Simulation summary

Crystal	Symmetry	Case	Functional	Remark	Result	experimental value
MoSnPtS6	Cm	-	rVV10	-	DOS near E_F (about ±0.2 eV) 0.407 states/eV per atom; VRH shear modulus G 21.51 GPa; Young's modulus (Voigt–Reuss–Hill average) 54.67 GPa; polycrystalline Poisson's ratio ν (Hill average) 0.271	-
TiRhPtZn	I-4m2	(100) surface, 4.0 Å film	r2SCAN+SOC	-	DOS near E_F (about ±0.2 eV) 0.691 states/eV per atom	-
Pt2Mo2Ti3Hf	I4mm	-	DFT (r2SCAN)	-	DOS near E_F (about ±0.2 eV) 0.627 states/eV per atom	-
W2NbTa	P4/mmm	(110) surface, 9.1 Å thick layer	r2SCAN+SOC	-	DOS near E_F (about ±0.2 eV) 0.819 states/eV per atom	-
L12 Pt3Cr	-	+3% biaxial strain in (110), no Poisson relaxation	DFT-PBEsol	-	DOS near E_F (about ±0.2 eV) 1.319 states/eV per atom; mean Fermi velocity ⟨v_F⟩ 3.001 10⁵ m/s; spin polarisation in the vicinity of the Fermi level 56.25 %; largest atomic spin magnetic moment 2.777 μ_B; magnetocrystalline anisotropy energy (positive for an easy axis) 0.401 meV atom⁻¹; K_u 4.216 MJ/m³	unstrained Pt3Cr (Pm-3m): ordered moment 2.88 μB (for Cr, polarized neutron diffraction)
Fe2YGeP	I4mm	-2.4% [110] uniaxial strain	DFT-PBEsol	-	DOS near E_F (about ±0.2 eV) 0.656 states/eV per atom; energy relative to the unstrained structure 7.625 meV atom⁻¹; uniaxial normal stress (compression negative) -6.850 GPa	-
Sn2TaSSe5	P3m1	under biaxial strain of -1.5% in the (0001) plane	rev-vdW-DF2	-	DOS near E_F (about ±0.2 eV) 0.270 states/eV per atom; energy relative to the unstrained structure 4.800 meV atom⁻¹; half-trace of the in-plane stress tensor (compression negative) -2.171 GPa	-
Ga2Pd6Sc	C2/m	(110) surface, 7.7 Å thick layer	DFT-PBEsol	-	DOS near E_F (about ±0.2 eV) 0.525 states/eV per atom	-
GaHfSc2	-	(110) thin film, thickness ≈ 9 Å, indices referred to the ordered cell, Pb substituted for the outermost Ga	DFT-PBEsol	-	DOS near E_F (about ±0.2 eV) 1.062 states/eV per atom	-
CuAu7	Fmmm	-	TM	-	DOS near E_F (about ±0.2 eV) 0.276 states/eV per atom	-
Ir3Mo	P6_3/mmc	-	DFT (r2SCAN)	-	DOS near E_F (about ±0.2 eV) 0.572 states/eV per atom	-
Cu2USi2	P4/nmm	under biaxial strain of +3% in the (100) plane	hybrid DFT (HSE06)	-	DOS near E_F (about ±0.2 eV) 0.218 states/eV per atom; spin polarisation in the vicinity of the Fermi level 15.42 %; largest atomic spin magnetic moment 2.032 μ_B	unstrained Cu2USi2 (I4/mmm): ordered moment 2 μB (for U, neutron powder diffraction)
BaRh3Zn2	P6/mmm	-	DFT (LDA)	doubtful: the average over energy may be far from the value at the Fermi level itself, and can even change the other way	DOS near E_F (about ±0.2 eV) 1.089 states/eV per atom	-
Mo2V3NbSi2	Pmm2	-	rev-vdW-DF2	-	DOS near E_F (about ±0.2 eV) 0.709 states/eV per atom	-
ScZrRuCo	P4mm	-1.2% biaxial strain in the (100) plane	WC	-	DOS near E_F (about ±0.2 eV) 0.432 states/eV per atom	-
SrRhHgGa2	P4/mmm	-	PBEsol+SOC	-	DOS near E_F (about ±0.2 eV) 0.571 states/eV per atom	-
LaRu2GeSi	I4mm	-	DFT-PBEsol	-	DOS near E_F (about ±0.2 eV) 0.455 states/eV per atom	-
InZnTi4O2	P-6m2	under biaxial strain of +2.4% in the (10-10) plane	r2SCAN+D3(BJ)-ATM+SOC	-	DOS near E_F (about ±0.2 eV) 0.706 states/eV per atom; energy relative to the unstrained structure 13.42 meV atom⁻¹; half-trace of the in-plane stress tensor (compression negative) 6.504 GPa	-
MnAgO2	C2/m	under biaxial strain of -2% in the (100) plane	optB86b-vdW+SOC	not the ground state	DOS near E_F (about ±0.2 eV) 0.099 states/eV per atom; largest atomic spin magnetic moment 3.581 μ_B; maximum absolute local orbital moment 0.005 μ_B	-
NbS	P-6m2	+2% biaxial strain in the (10-10) plane, other dimensions held	HSEsol	-	DOS near E_F (about ±0.2 eV) 0.526 states/eV per atom; mean Fermi velocity ⟨v_F⟩ 6.755 10⁵ m/s; energy relative to the unstrained structure 18.77 meV atom⁻¹; half-trace of the in-plane stress tensor (compression negative) 9.586 GPa	-
IrTa3Zr2	R-3m	-	optB88-vdW	-	DOS near E_F (about ±0.2 eV) 0.502 states/eV per atom	-
Ti2RuAu	P4/mmm	-	BEEF-vdW	-	DOS near E_F (about ±0.2 eV) 1.035 states/eV per atom; mean Fermi velocity ⟨v_F⟩ 2.977 10⁵ m/s	-
Ba2Pd3SiZn4	C222	-	DFT (r2SCAN)	-	DOS near E_F (about ±0.2 eV) 0.335 states/eV per atom	-
MoRuV6	Amm2	-	vdW-DF2	-	DOS near E_F (about ±0.2 eV) 0.999 states/eV per atom	-